DFT results

Sc2Mg3Ag3 in R3m, no. 160 was studied in DFT-r2SCAN, where its interband contribution to ε_2 at 3 eV equals 7.7 and its interband contribution to ε_2 at 5 eV equals 8.5.
GaTa3N6 in C2, no. 5 was studied in DFT-r2SCAN, where its formation enthalpy equals -1.08 eV/atom.
P-type carriers in ZnAuF5 in P-1, no. 2 was studied in r2SCAN + spin-orbit coupling, where its peak relaxation-time-normalized power factor at 300 K equals 16 ×10¹⁰ W/(m K² s), its peak relaxation-time-normalized power factor at 600 K equals 29 ×10¹⁰ W/(m K² s) and its peak relaxation-time-normalized power factor at 900 K equals 34 ×10¹⁰ W/(m K² s).
Within r2SCAN+U, Ca2CoTiO6 in P2_1/c, no. 14 is found to have a B/G of 1.90, a speed of sound (longitudinal) of 8.55 km/s, a v_t of 4.76 km/s, an average acoustic velocity of 5.30 km/s, a Debye temperature of 719 K and a minimum lattice thermal conductivity κ_min of 2.1 W m-1 K-1.
I4/mmm Bi2O2Te(101) on R-3m KBiS2(11-20), fit 2 was studied in r2SCAN+rVV10, where its W_sep equals 0.587 J m⁻², its shortest interatomic distance across the interface equals 2.52 angstrom and its interfacial dipole equals -0.0288 eV.
Within DFT-r2SCAN, PdAs2 in C2/c, no. 15 (at 300 K) is found to have a median phonon group velocity (heat-carrying modes, κ_max direction) of 2.0 km/s and a median τ of heat-carrying phonons along the κ_max direction of 39 ps.
Within DFT-HSE06, CuMg14AlO16 in Pmmm, no. 47 is found to have a magnetization M of 0.00 μB/atom.
Within r2SCAN+rVV10, RbMg3CdSb3 in Pmm2, no. 25 is found to have a C44 of 7.8 GPa, a C55 of 7.4 GPa and a C66 of 16.1 GPa.
BaMgMo2O8 in P-3m1, no. 164 was studied in DFT-r2SCAN, where its band-gap shift per unit pressure equals 10.6 meV/GPa, its calculated bandgap volume deformation potential α_V equals -0.63 eV, its calculated logarithmic volume derivative of the minimum direct bandgap equals -0.64 eV and its B equals 59.5 GPa.
Within DFT-r2SCAN, CoAl3 in P42/mnm is found to have a CIE L* of 74, an a* value of -2, a CIELAB b* of 0.00 and a CIE 1976 a,b chroma of 2.
The Si(2p3/2) photoemission peak of TbOs2Si2 in I4/mmm, no. 139 was studied in DFT-HSE06, where its binding energy with respect to E_F equals 98.61 eV.
B1 PbSe was studied in MACE-MPA-0 (machine-learned potential), where its volume per atom equals 30.2 Å3/atom. When it is measured, the volume is 28.71 Å³/atom (diffraction).
Within r2SCAN+U, ScTi2O5 in Cc, no. 9 is found to have a calculated density of 4.07 g/cm³ and a signed distance to the hull of all other phases (positive above) of 18 meV per atom.
The (010) surface of Ca2YAu3 in Cmmm (7.6 Å film) was studied in v2-sregTM, where its electronic density of states near the Fermi level (within about 0.2 eV) equals 0.686 states/eV per atom.
Within DFT-r2SCAN, trirutile-type MgBi2O6 (-1.5% uniaxial strain along [110]) is found to have a volume per atom of 12.6 Å3/atom.
Bi2PtO6 in Pna2_1, no. 33 was studied in r2SCAN+rVV10, where its calculated density equals 9.85 g/cm³, its signed distance to the hull of all other phases (positive above) equals 63 meV per atom and its cohesive energy E_c equals 4.14 eV/atom.
Within r2SCAN with independent particles and HSE06's gap, where absorption reaches 1 per μm, forsterite (Mg2SiO4) in Pnma (on the r2SCAN structure) is found to have a calculated E_g,opt of 7.20 eV. In the lab, Mg2SiO4 (Pnma) shows a band gap of 8.8 eV (forsterite).
Arsenic incorporated on the selenium sublattice (As_Se) in Cu3POSe3 in Cm, no. 8 (site 2a at 1.0 0 0.36, in the growth that favours it most) was studied in r2SCAN with HSE06 band edges, where its midgap formation energy equals 0.55 eV.
FePd4 in I4/m, no. 87 was studied in r2SCAN + spin-orbit coupling, where its orbital moment of Pd for a-axis magnetisation equals 0.031 Bohr magnetons.
Y2MgGeO6 in R-3, no. 148 was studied in DFT-r2SCAN, where its average on-site harmonic force constant for yttrium equals 207 N/m, its average on-site harmonic force constant for magnesium equals 214 N/m, its average on-site harmonic force constant for germanium equals 469 N/m and its average on-site harmonic force constant for oxygen equals 217 N/m.
UTi3Tc4 in Pmmm was studied in r2SCAN, with independent particles, where its k_film(193 nm) equals 2.94 and its film refractive index at 193 nm equals 1.18.
A copper-site vacancy (V_Cu) in C6H5Cu2N5 in P2_1/c, no. 14 (site 4e at 0.02 0.07 0.09) was studied in DD-RSH-CAM, where its (0/+) charge transition level above the VBM equals 0.11 eV, its (0/+) charge transition level below the CBM equals 4.77 eV, its (-/0) charge transition level above the VBM equals 3.26 eV and its (-/0) charge transition level below the CBM equals 1.62 eV.
CuZnGaSe3 in Cm, no. 8 was studied in DFT-r2SCAN, where its bulk modulus K equals 67 GPa.
Within r2SCAN+U, Bi2MnTiO6 in R3 is found to have an average Bader volume of Bi of 18.2 Å3, an average Bader volume of Mn of 9.9 Å3, an average Bader volume of Ti of 7.0 Å3 and an average Bader volume of O of 13.1 Å3.
Na2Mg2NiAl22Ti2O41 in C2/m was studied in DFT-HSE06, where its calculated band-gap energy equals 4.14 eV.
Within DFT-r2SCAN, brannerite-type CuV2O6 in C2/m (remark: elastically unstable) is found to have a C46 of -66.0 GPa.
Within DFT-r2SCAN, Y5Sn3Ge in P63/mcm is found to have a volume per atom of 26.8 Å3/atom.
Within DFT-r2SCAN, YMgGa in P6_3/mmc, no. 194 is found to have a frequency of the uppermost Ga NQR line of 6.75 MHz.
YAgAl2 in Cmcm, no. 63 was studied in DFT-r2SCAN, where its number of 4d electrons per yttrium atom in filled states equals 2.2, its centroid of the occupied Y 4d PDOS (E_F = 0) equals -2.35 eV, its number of 4d electrons per silver atom in filled states equals 9.7, its centroid of the occupied Ag 4d PDOS (E_F = 0) equals -5.94 eV, its number of 3p electrons per aluminum atom in filled states equals 2.4 and its centroid of the occupied Al 3p PDOS (E_F = 0) equals -3.03 eV.
Within r2SCAN+rVV10, C26H36N4O6 in P-1, no. 2 is found to have a number of 2p electrons per nitrogen atom in filled states of 3.7 and a nitrogen 2p band centre (filled states only, valence band top at zero) of -4.26 eV.
Within DFT-r2SCAN, Ca2Ag5Zn2Al in P4/mbm, no. 127 is found to have a CIE L* of 92, an a* value of -1, a CIELAB b* of 6 and a CIE 1976 a,b chroma of 6.
B20 RuGe in P2_13, no. 198 was studied in OFR2, where its formation enthalpy equals -0.25 eV/atom.